[DFT-PBEsol] LuGaO3 (space group #146): K_0 = 149 GPa
[r2SCAN+rVV10] elpasolite GaKCs2F6: K_0 = 45 GPa
[PET-OMAD-S (machine-learned potential)] LiYTe2 (space group R-3m): K_0 = 30 GPa
[DFT-PBE] Ce2CoIn8 (space group P4/mmm): K_0 = 60 GPa
[DFT-r2SCAN] Zn3Rh (space group #139), NSP calculation: K_0 = 150 GPa
[DFT-r2SCAN] Os3ReB2 (space group #156): K_0 = 389 GPa
[DFT-r2SCAN] ZnNi4Zr (space group #216): K_0 = 188 GPa
[r2SCAN+U] FePO4 (space group #15): K_0 = 42 GPa [expt.: FePO4 (P3121): bulk modulus 24.2 GPa (high-pressure neutron powder diffraction)]
[PET-OMAD-S (machine-learned potential)] 4H-ZnS: K_0 = 76 GPa [expt.: ZnS (cubic ZnS type, F-43m): bulk modulus 76 GPa (mean cation polyhedral modulus, equals crystal's by symmetry)]
[DFT-PBEsol] YInSc2N4 (space group #166): K_0 = 191 GPa
[PET-OMAD-S (machine-learned potential)] Hg4SeS3 (space group #215): K_0 = 55 GPa
[DFT-PBEsol] gamma-AgMgSb: K_0 = 67 GPa
[DFT-r2SCAN] Be2NiTaB2 (space group #65): K_0 = 238 GPa
[DFT-PBEsol] AlBAs2 (space group #160), (0001) in-plane biaxial strain of -2.25%: K_0 = 101 GPa
[DFT-PBE] tausonite (TiSrO3), NSP calculation: K_0 = 170 GPa [expt.: TiSrO3 (perovskite, cubic, Pm-3m): bulk modulus 174.1 GPa (298 K, adiabatic, from single-crystal elastic constants, ultrasonic pulse)]
[DFT-r2SCAN] BeCu2SiSe4 (space group #121): K_0 = 76 GPa
[DFT-r2SCAN] W2Ta (space group #69): K_0 = 279 GPa
[DFT-PBEsol] YNaS2 (space group #166): K_0 = 49 GPa
[DFT-PBEsol] Ti2CN (space group #123): K_0 = 284 GPa
[PET-OMAD-S (machine-learned potential)] IrPd3 (space group Pm-3m): K_0 = 226 GPa
[DFT-r2SCAN] RhPt2Ge (space group #69): K_0 = 227 GPa
[DFT-PBEsol] AlB2-type TaB2 (space group #191): K_0 = 320 GPa [expt.: bulk modulus 336.3 GPa (AlB2-type hexagonal, powder, equation of state from high-pressure X-ray diffraction)]
[DFT-PBEsol] antiperovskite InSc3C (space group #221): K_0 = 106 GPa
[DFT-r2SCAN] Au2In2Sn (space group P63/mmc): K_0 = 76 GPa